- cubic MgRbCl3 (space group Pm-3m): HSE06 hybrid DFT V/N 25.3 Å³ per atom [experimental value: MgRbCl3 (P63/mmc): volume = 25.54 Å³/atom (diffraction)]
- orthorhombic Ni(O2)F (space group C222_1): r2SCAN+U Vzz(Ni) 6.87 ×10²¹ V/m², nickel electric field gradient (EFG) asymmetry parameter 0.22, magnitude of e²qQ/h at the Ni site 26.9 MHz, highest nuclear quadrupole resonance frequency of nickel 13.6 MHz, Vzz(O) 22.3 ×10²¹ V/m², oxygen electric field gradient (EFG) asymmetry parameter 0.45